With DFT-r2SCAN, we obtain for BaMgO2 in No. 129 an electron eff. mass (ab plane) of 0.43 mₑ and an electron effective mass along c of 1.0 mₑ. Calculations on ZrRhIn in No. 189 with DFT-r2SCAN yield an interband ε2 at 3 eV of 17 and an interband ε2 at 5 eV of 9.3. Calculations on CaRhCu in No. 74 with DFT-r2SCAN yield a root-mean-square band velocity at EF of 3.76 10⁵ m/s, a plasma energy along the a direction of 3.14 eV, a ħω_p,b of 4.43 eV and a c-axis plasma frequency of 3.53 eV. Calculations on Fr2TlFeO4 in No. 82 with r2SCAN+U yield an O quadrupolar coupling constant CQ (absolute value) of 6.02 MHz and an O NQR frequency ν_NQR (highest line) of 1.80 MHz. Calculations on cubic BaTiO3 in No. 221 with r2SCAN shifted to the HSE06 gap yield an absorption threshold for vertical transitions at α = 10 μm⁻¹ of 3.77 eV, an α_dir(589 nm) of 0.00 per μm and an ideal solar cell efficiency for a 0.5 μm thick absorber with direct absorption only of 2.1 %. Calculations on zircon-type GdAsO4 with PET-OMat-S (machine-learned potential) (remark: without LO-TO splitting) yield a maximum zone-center phonon frequency (no LO-TO splitting) of 827 cm-1. When it is measured, the highest zone-centre phonon is 887 cm⁻¹ (polarised Raman). Calculations on CaInGaF6 in No. 149 with DFT-r2SCAN yield a stiffness coefficient c11 of 68.0 GPa, a stiffness coefficient c12 of 51.5 GPa, a stiffness coefficient c13 of 22.5 GPa, a stiffness coefficient c33 of 27.1 GPa, a stiffness coefficient c44 of 9.1 GPa and a stiffness coefficient c15 of 3.3 GPa. Calculations on AgCdF6 in No. 2 with DFT-HSE06 yield a largest sphere-integrated Ag moment magnitude of 0.40 μ_B and a largest sphere-integrated F moment magnitude of 0.22 μ_B. Calculations on Sr3PbSe4 in No. 123 with SevenNet-0 (machine-learned potential) yield a C44 of 14.18 GPa, a VRH Poisson's ratio of 0.285, a longitudinal sound velocity vl (polycrystalline) of 3.611 km/s, a speed of sound (shear waves, polycrystal) of 1.979 km/s and a ΘD (elastic) of 209.0 K. With DFT-HSE06, we obtain for neutral antisite aluminum on the yttrium sublattice in YSc2AlN4 in No. 166 (32-atom cell) a calculated largest Eg near the Fermi energy of 1.389 eV and a calculated HOMO-LUMO gap of 1.389 eV. With DFT-r2SCAN, we obtain for Zn16MnHf15O48 in No. 146 an E_form of -2.80 eV per atom. With HLE17, we obtain for CrIn2Se4 in No. 74 a near-Fermi-level density of states (DOS, window half-width ≈ 0.4 eV) of 0.257 states/eV per atom, a spin polarization P close to the Fermi level of 81.35 % and a largest local magnetic moment (spin contribution) of 3.915 μ_B. With DFT-r2SCAN, we obtain for La4Pd2Sn5 in No. 12 (remark: metallic, and in good metals electrons carry most of the heat) a bulk modulus divided by modulus of rigidity of 2.02, a longitudinal sound velocity of 3.88 km/s, a shear sound velocity of 2.12 km/s, an average acoustic velocity of 2.36 km/s, a Debye temperature θD of 233 K and a theoretical minimum κL of 0.50 W/m·K. With DFT-r2SCAN, we obtain for CrFe6Al5 in Cmmm a d ln M/d ln V of 1.80 and an incompressibility K of 108 GPa. Calculations on Ba2Ag3AuZn4 in No. 115 with DFT-r2SCAN yield a minimum silver–zinc bond distance d_min of 2.66 Å, a minimum gold–zinc bond distance d_min of 2.66 Å and a minimum barium–silver bond distance d_min of 3.45 Å. With DFT-r2SCAN, we obtain for HfIrPtCu in Pmmm a Cu quadrupolar coupling constant CQ (absolute value) of 13.8 MHz and a Cu NQR frequency ν_NQR (highest line) of 6.99 MHz. Calculations on Hg2ZrS2 in No. 164 with r2SCAN+rVV10 shifted to the HSE06 gap yield a calculated blueshift of the absorption onset from the bandgap of 0.14 eV, an absorption threshold for vertical transitions at α = 10 μm⁻¹ of 1.50 eV, an α_dir(589 nm) of 9.3 per μm and an ideal solar cell efficiency for a 0.5 μm thick absorber with direct absorption only of 7.2 %. Calculations on Mn2Ga5 in No. 127 with DFT-r2SCAN yield a Fermi-level DOS projected onto Mn 3d orbitals (per eV per Mn atom) of 0.64, a Fermi-level DOS projected onto Ga 4s orbitals (per eV per Ga atom) of 0.050 and a Fermi-level DOS projected onto Ga 4p orbitals (per eV per Ga atom) of 0.17. Calculations on SrPuN2 in P63/mmc with DFT-r2SCAN yield a N quadrupolar coupling constant CQ (absolute value) of 0.627 MHz and a N NQR frequency ν_NQR (highest line) of 0.470 MHz. With r2SCAN+rVV10, we obtain for a film of trigonal TiSe2(0001) on wurtzite-stannite Cu2ZnSiS4(010) a shortest film–substrate distance of 2.51 Å and a dipole-induced potential shift at the interface of 0.412 eV. Calculations on O vacancy in Ga2Si2O7 in P21/c (site 4e at 0.3 0.51 0.15, in the growth that favours it most) with r2SCAN with HSE06 band edges (remark: further charges may be stable) yield a midgap formation energy of 0.90 eV. Calculations on RbLiCdS2 in No. 119 with r2SCAN+rVV10 yield a compression modulus of 30 GPa. Calculations on MgMoN2 in P63mc with SCAN yield an atomic volume of 10.7 Å3/atom. As measured, MgMoN2 (P63/mmc) has a volume of 9.68 Å³/atom (298 K, diffraction). With DFT-PBEsol, we obtain for Fe3Sn2 in No. 166 a near-Fermi-level density of states (DOS, window half-width ≈ 0.2 eV) of 0.568 states/eV per atom, a spin polarization P close to the Fermi level of 6.25 % and a largest local magnetic moment (spin contribution) of 2.055 μ_B. In experiments on Fe3Sn2 (R-3m), the ordered moment is 2.1 μB (single crystal, for Fe, 5 K, saturation magnetization per Fe). With DFT-r2SCAN, we obtain for GaVO4 in No. 30 a stiffness coefficient c11 of 385 GPa, a stiffness coefficient c12 of 153 GPa, a stiffness coefficient c13 of 134 GPa, a stiffness coefficient c22 of 311 GPa, a stiffness coefficient c23 of 137 GPa and a stiffness coefficient c33 of 276 GPa. With DFT-r2SCAN, we obtain for CaLa2Cu in P4/mmm an interband ε2 at 0.5 eV of 64, an interband ε2 at 0.75 eV of 43, an interband ε2 at 1 eV of 30, an interband ε2 at 1.25 eV of 25, an interband ε2 at 1.5 eV of 20 and an interband ε2 at 2 eV of 14. Calculations on Ag2CdGeS4 in I-42m (-1% uniaxial strain along [100]) with DFT-PBEsol yield a lowest q = 0 optical phonon frequency ν_opt (minus sign if imaginary) of 35.58 cm-1. With DFT-r2SCAN, we obtain for Cu5Zn2 in No. 15 a lightness (L*) of 92, a CIE 1976 a* coordinate of 1, a CIELAB b* (+ yellow, − blue) of 15 and a CIELAB chroma of 15. With rev-vdW-DF2, we obtain for 4H-SnS2 (-3.6% uniaxial strain along [11-20], other dimensions held) a calculated smallest direct gap of 1.280 eV. When unstrained SnS2 (CdI2 type, P-3m1) is measured, the smallest direct gap is 2.88 eV (single crystal, forbidden direct transitions, optical absorption). With r2SCAN+rVV10, we obtain for CsNaMg2Sb2 in P4mm an energy above hull (E_hull) of 36 meV per atom, a cohesive energy Ec of 2.52 eV per atom, a D_calc of 3.66 g/cc and an E_form (SOC) of -0.664 eV per atom. With DFT-HSE06, we obtain for Mg2V2O7 in No. 15 a calculated minimum vertical gap between the valence and conduction bands of 4.98 eV, a D_calc of 2.95 g/cc and a signed distance to the hull of all other phases (positive above) of -27 meV per atom. In experiments on Mg2V2O7 (triclinic, P-1), the density is 3.26 g/cm³ (calculated from X-ray cell). With DFT-r2SCAN, we obtain for DyNi2P2 in No. 139 a g(EF) of 0.30 per eV per atom.